tetragonal CrF₂ [#140] / r2SCAN+U / largest local moment 2.88 μB / magnetisation μ0M 0.00 T / ferromagnetic stabilization energy relative to the lowest competing magnetic order -130.1 meV per magnetic atom; vs experimental value: CrF2 (P21/c): ordered moment = 3.96 μB (for Cr, 4.2 K)
monoclinic ordered K₀.₅Na₀.₅MnO₂ [#11] / r2SCAN+U+rVV10 / largest local moment 3.31 μB / magnetisation μ0M 0.00 T / ferromagnetic stabilization energy relative to the lowest competing magnetic order -67 meV per magnetic atom
orthorhombic Y₂MnS₄ [#36] / PBE / largest local moment 4.17 μB / magnetisation μ0M 0.00 T / ferromagnetic stabilization energy relative to the lowest competing magnetic order -29 meV per magnetic atom
FeN2 [Pnnm] / r2SCAN / largest local moment 1.83 μB / magnetisation μ0M 0.91 T / unsigned degree of spin polarisation at EF 35 %
Mn2TiO5 [Cmcm] / r2SCAN+U / largest local moment 3.34 μB / magnetisation μ0M 0.00 T / ferromagnetic stabilization energy relative to the lowest competing magnetic order -7 meV per magnetic atom
rhombohedral WF₃ [#167] / r2SCAN+U+rVV10 / largest local moment 1.50 μB / magnetisation μ0M 0.00 T / ferromagnetic stabilization energy relative to the lowest competing magnetic order -8 meV per magnetic atom
cubic TaFeCo₂ [#225] / r2SCAN / largest local moment 3.24 μB / magnetisation μ0M 1.42 T / unsigned degree of spin polarisation at EF 5 % / ferromagnetic stabilization energy relative to the lowest competing magnetic order 80 meV per magnetic atom
orthorhombic MnFeNbO₆ [#33] / r2SCAN+U / largest local moment 3.95 μB / magnetisation μ0M 0.22 T / ferromagnetic stabilization energy relative to the lowest competing magnetic order -35 meV per magnetic atom
CoFeTi2O6 [R3] / PBE / largest local moment 3.47 μB / magnetisation μ0M 0.00 T / ferromagnetic stabilization energy relative to the lowest competing magnetic order -1 meV per magnetic atom
Ba2ZnGa2Si [P-6m2] / r2SCAN / largest local moment 0.07 μB / magnetisation μ0M 0.01 T / unsigned degree of spin polarisation at EF 36 % / ferromagnetic stabilization energy relative to the lowest competing magnetic order 4 meV per magnetic atom
orthorhombic MnFe₂Au [#51] / r2SCAN / largest local moment 3.92 μB / magnetisation μ0M 0.00 T / unsigned degree of spin polarisation at EF 0.0 % / ferromagnetic stabilization energy relative to the lowest competing magnetic order -23 meV per magnetic atom
tetragonal NpCdSn₂ [#123] / r2SCAN / largest local moment 3.83 μB / magnetisation μ0M 0.00 T / unsigned degree of spin polarisation at EF 0.0 % / ferromagnetic stabilization energy relative to the lowest competing magnetic order -85.2 meV per magnetic atom
tetragonal La₃Al [#82] / r2SCAN / largest local moment 0.11 μB / magnetisation μ0M 0.03 T / unsigned degree of spin polarisation at EF 2 % / ferromagnetic stabilization energy relative to the lowest competing magnetic order 11 meV per magnetic atom
monoclinic Ag₃O₄ [#14] / r2SCAN (remark: the magnetic order is undecided) / largest local moment 0.12 μB / magnetisation μ0M 0.08 T / unsigned degree of spin polarisation at EF 19 % / ferromagnetic stabilization energy relative to the lowest competing magnetic order 3 meV per magnetic atom
cubic Fe₂RuAl [#216] / r2SCAN / largest local moment 2.92 μB / magnetisation μ0M 1.36 T / unsigned degree of spin polarisation at EF 58 % / ferromagnetic stabilization energy relative to the lowest competing magnetic order 31 meV per magnetic atom
cubic CrO(OH) [#198] / r2SCAN+rVV10 / largest local moment 2.49 μB / magnetisation μ0M 1.18 T / ferromagnetic stabilization energy relative to the lowest competing magnetic order 4 meV per magnetic atom
RuO2 [Pa-3] / r2SCAN / largest local moment 0.57 μB / magnetisation μ0M 0.00 T / unsigned degree of spin polarisation at EF 0.0 % / ferromagnetic stabilization energy relative to the lowest competing magnetic order -6 meV per magnetic atom
orthorhombic ThAu [#63] / r2SCAN / largest local moment 0.16 μB / magnetisation μ0M 0.10 T / unsigned degree of spin polarisation at EF 12 % / ferromagnetic stabilization energy relative to the lowest competing magnetic order 7 meV per magnetic atom
CdMnS2 [R3m] / r2SCAN / largest local moment 4.20 μB / magnetisation μ0M 0.00 T / ferromagnetic stabilization energy relative to the lowest competing magnetic order -82 meV per magnetic atom
Li2FeSiO4 [Pmn21] / r2SCAN / largest local moment 3.26 μB / magnetisation μ0M 0.00 T / ferromagnetic stabilization energy relative to the lowest competing magnetic order -7 meV per magnetic atom
tetragonal BaFe₂Cu₄As₂ [#123] / r2SCAN+rVV10 (remark: the magnetic order is undecided) / largest local moment 3.24 μB / magnetisation μ0M 0.00 T / unsigned degree of spin polarisation at EF 0.0 % / ferromagnetic stabilization energy relative to the lowest competing magnetic order -1.4 meV per magnetic atom
trigonal Eu₂O₂S [#164] / r2SCAN+rVV10 / largest local moment 6.01 μB / magnetisation μ0M 1.61 T / unsigned degree of spin polarisation at EF 100 % / ferromagnetic stabilization energy relative to the lowest competing magnetic order 9 meV per magnetic atom
tetragonal LiFe(O₂)₂ [#86] / r2SCAN+U / largest local moment 3.63 μB / magnetisation μ0M 0.00 T / ferromagnetic stabilization energy relative to the lowest competing magnetic order -94 meV per magnetic atom
Tl2PuBr6 [P-31m] / r2SCAN+rVV10 (remark: the magnetic order is undecided) / largest local moment 4.05 μB / magnetisation μ0M 0.00 T / ferromagnetic stabilization energy relative to the lowest competing magnetic order -1 meV per magnetic atom
monoclinic EuSiSe₃ [#4] / r2SCAN+rVV10 / largest local moment 6.89 μB / magnetisation μ0M 0.59 T / ferromagnetic stabilization energy relative to the lowest competing magnetic order 1 meV per magnetic atom
orthorhombic CeNi₁₁Sb [#44] / PBE / largest local moment 0.20 μB / magnetisation μ0M 0.11 T / unsigned degree of spin polarisation at EF 30 % / ferromagnetic stabilization energy relative to the lowest competing magnetic order 0.0 meV per magnetic atom
perovskite KUO₃ / r2SCAN / largest local moment 0.92 μB / magnetisation μ0M 0.00 T / ferromagnetic stabilization energy relative to the lowest competing magnetic order -15 meV per magnetic atom; vs experimental value: ordered moment = 0.2 μB (for U, roughly, at a low temperature, by neutron diffraction, on a powder)
triclinic CrReO₃F₃ [#1] / r2SCAN+U / largest local moment 2.42 μB / magnetisation μ0M 0.00 T / ferromagnetic stabilization energy relative to the lowest competing magnetic order -66.9 meV per magnetic atom
YbOI [P4/nmm] / r2SCAN+rVV10 (remark: the magnetic order is undecided) / largest local moment 0.86 μB / magnetisation μ0M 0.16 T / unsigned degree of spin polarisation at EF 69 % / ferromagnetic stabilization energy relative to the lowest competing magnetic order 0.0 meV per magnetic atom
monoclinic CaCrTeO₆ [#5] / r2SCAN+U+rVV10 / largest local moment 1.67 μB / magnetisation μ0M 0.00 T / ferromagnetic stabilization energy relative to the lowest competing magnetic order -1 meV per magnetic atom
orthorhombic Ag₇V₂O₂Cl₉ [#71] / r2SCAN+U+rVV10 / largest local moment 1.60 μB / magnetisation μ0M 0.00 T / unsigned degree of spin polarisation at EF 0.0 % / ferromagnetic stabilization energy relative to the lowest competing magnetic order -7.1 meV per magnetic atom
orthorhombic ZnFeF₄ [#65] / r2SCAN+U / largest local moment 3.47 μB / magnetisation μ0M 0.00 T / ferromagnetic stabilization energy relative to the lowest competing magnetic order -1 meV per magnetic atom